bismuth oxyselenide (I4/mmm) (-0.75% strain applied along the [100] axis) was studied in PBEsol+D3(BJ) (remark: doubtful: the result may have an error that comes from the set-up or the analysis), where its electron effective mass m* equals 0.16 m0. In the lab, unstrained Bi2O2Se (tetragonal anti-ThCr2Si2 type, I4/mmm) shows an electron mass of 0.17 m_e (single crystal, in the basal plane, Shubnikov-de Haas).
Ca3Al3SbSi2O14 (P321) was studied in DFT (r2SCAN), where its main Raman peak position equals 579 cm^-1, its strongest Raman peak area as % of total spectral area equals 29, its Raman efficiency of the strongest peak equals 39 ×10⁻⁹ per cm per sr, its Raman scattering efficiency integrated over the whole spectrum equals 140 ×10⁻⁹ per cm per sr and its average ion-clamped dielectric constant equals 2.96.
Within r²SCAN+rVV10, 51ZnO·49SnO2 glass (remark: a learned potential made the glass) is found to have a harmonic specific heat at 500 K of 0.486 kJ/(kg K) and a harmonic specific heat at 600 K of 0.501 kJ/(kg K).
Within DFT (r2SCAN), the 119Sn Mössbauer parameters of Rh5Zn4Sn (P4/mmm) is found to have a δ(Sn) relative to CaSnO3 or SnO2 of 1.16 mm/s, a ΔE_Q(Sn) of 0.26 mm/s, an EFG tensor eigenvalue V_zz for Sn of -3.11 ×10²¹ V/m² and a Sn quadrupolar asymmetry parameter η_Q of 0.00.